{"compound": "lead cobalt tungsten oxide Pb2CoWO6", "space_group": "C2/m", "system": "Ga replacing Co, 1-in-4 replacement", "method": "HSE06", "remark": "not the ground state", "calculated widest gap near the Fermi level [eV]": 2.548, "calculated gap between filled and empty levels [eV]": 0.000, "net spin moment of the cell [μB]": 8, "largest spin moment on one atom [μB]": 2.707}
{"compound": "NdSmBr5", "space_group": "P21/m", "method": "r2SCAN+rVV10", "remark": "4f levels left out", "calculated least direct gap [eV]": 0.75}
{"compound": "F", "space_group": "I4/m", "system": "at 4 GPa", "method": "HSE06+D3(BJ)", "calculated smallest direct gap [eV]": 6.009}
{"compound": "BaSrF2", "space_group": "R-3m", "method": "PET-MAD-S 1.6 (machine-learned potential)", "elastic constant C44 [GPa]": 18.14, "Poisson's ratio (Hill average)": 0.265, "longitudinal speed of sound in a polycrystal [km/s]": 4.007, "transverse speed of sound in a polycrystal [km/s]": 2.264, "elastic Debye temperature [K]": 245.7}
{"compound": "calcium bismuth oxide Ca2Bi10O17", "space_group": "P1", "method": "r2SCAN and r2SCAN+rVV10", "largest Pockels coefficient [pm/V]": 3.19, "largest n3r [pm/V]": 40.7, "largest n3r over the permittivity along the field [pm/V]": 1.27}
{"compound": "tantalum telluride Ta5Te8", "space_group": "C2/m", "method": "r2SCAN+rVV10", "plasma frequency [eV]": 1.65, "rms Fermi velocity [×10⁵ m/s]": 2.61, "resistivity times mean free path [×10⁻¹⁶ Ω m²]": 53.8, "lowest plasma frequency [eV]": 1.16, "highest plasma frequency [eV]": 2.31, "resistivity times mean free path along best axis [×10⁻¹⁶ Ω m²]": 30.3}
{"compound": "titanium tungsten oxide TiWO4", "space_group": "Cmmm", "system": "(112) face", "method": "r2SCAN+rVV10", "work function [eV]": 4.03}
{"compound": "silver selenide Ag2Se", "space_group": "Pn-3m", "experimental value": "Ag2Se (P212121): band gap 0.15 eV", "method": "rSCAN", "calculated smallest direct gap [eV]": 1.700}
{"compound": "Ta-Ti-W-Co compound TaTiW2Co8", "space_group": "P3m1", "method": "PET-OMat-S (machine-learned potential)", "volume [Å³/atom]": 12.2}
{"compound": "Mg-Ni compound Mg2Ni", "space_group": "I4/mcm", "system": "2p3/2 core orbital of magnesium", "method": "HSE06", "binding energy from the Fermi level [eV]": 49.04}
{"compound": "silver gallium sulfide Ag2GaS3", "space_group": "Imm2", "method": "r2SCAN", "elastic constant (C44) [GPa]": 22.8, "elastic constant (C55) [GPa]": 23.2, "elastic constant (C66) [GPa]": 7.3}
{"compound": "RbKPtP2", "space_group": "Cmcm", "method": "r2SCAN+rVV10", "mean Bader basin volume (Rb) [Å³]": 29.4, "mean Bader basin volume (K) [Å³]": 22.7, "mean Bader basin volume (Pt) [Å³]": 23.8, "mean Bader basin volume (P) [Å³]": 30.4}